First-principles data

| Compound | Space group | System | Functional | Remark | Result | experimental value |
|---|---|---|---|---|---|---|
| Zr–Cu metallic glass (65 at.% Zr and 35 at.% Cu) | - | - | r2SCAN | a learned potential made the glass | phonon heat capacity C_v(500 K) in the harmonic approximation 0.301 J g⁻¹ K⁻¹; phonon heat capacity C_v(600 K) in the harmonic approximation 0.302 J g⁻¹ K⁻¹ | - |
| Mn3Ge | Fm-3m | - | r2SCAN+rVV10 | - | total magnetic moment per atom 2.52 μ_B/atom | Mn3Ge (D0_22, I4/mmm): saturation moment per atom 0.23 μB (298 K, composition Mn3.4Ge) |
| AuPbAsO4 | P2/c | - | HSE06 | - | theoretical electronic band gap 2.28 eV | - |
| Tc3LaO12 | R3c | - | r2SCAN | - | O 2p electron count per atom (filled states) 4.6; VBM-referenced center of mass of the occupied O 2p partial DOS -1.54 eV | - |
| Mg8B5N10I | Imma | substitutional Ho on the Mg site (HoMg), site 8i at 0.2 0.25 0.03, in the growth that favours it most | r2SCAN with HSE06 band edges | further charges may be stable | defect formation energy at mid-gap 0.34 eV | - |
| baddeleyite (ZrO2) | - | substitutional Sb on the Zr site (SbZr), in the growth that favours it most | r2SCAN with HSE06 band edges | - | defect formation energy at mid-gap 0.45 eV | - |
| NiCo3 | Pmmn | - | r2SCAN | - | Co 3d electron count per atom (filled states) 7.8; Co 3d-band center vs. E_F (occupied states) -2.77 eV; Ni 3d electron count per atom (filled states) 8.8; Ni 3d-band center vs. E_F (occupied states) -2.31 eV | - |
| Ir9NiTi2 | P4/mmm | - | r2SCAN | - | Im ε_inter at ħω = 3 eV 28; Im ε_inter at ħω = 5 eV 8.0 | - |
| TixIr1−xO2 (x = 0.75) | Pbca | random alloy | r2SCAN | - | volume 10.9 A^3/atom | - |
| VPd5Te | P4/mmm | +1.5% uniaxial strain along [001], other dimensions held | HSE06 | - | total magnetic moment per atom 0.00 μ_B/atom | - |
| Zn3TeO6 | R3 | - | r2SCAN | signs depend on the cell's orientation | d11 (SHG) -1.96 pm/V; d33 (SHG) 1.04 pm/V; d31 (SHG) 0.79 pm/V; d22 (SHG) -0.28 pm/V | - |
| ZnMoTeO6 | P21212 | Sb on Te's site | HSE06 | - | ε(−/+) − E_v 2.08 eV; E_c − ε(−/+) 2.05 eV | - |
| Au5La | F-43m | - | r2SCAN | - | density of states at the Fermi level 0.51 per eV per atom | - |
| I-42d AgInS2(110) on Cmce Bi2TeO6(110) | - | - | r2SCAN+rVV10 with HSE06 band edges | - | valence band lineup (AgInS2 measured from Bi2TeO6) 1.79 eV; conduction band lineup (AgInS2 measured from Bi2TeO6) 0.273 eV | - |
| ilmenite-type AgSbO3 | - | - | HSE06 | - | theoretical electronic band gap 1.82 eV | optical gap 2.5 eV (at room temperature, by spectroscopic ellipsometry, on a pressed pellet) |
| SnLaOS2 | P4/nmm | - | r2SCAN | - | theoretical electronic band gap 0.00 eV | - |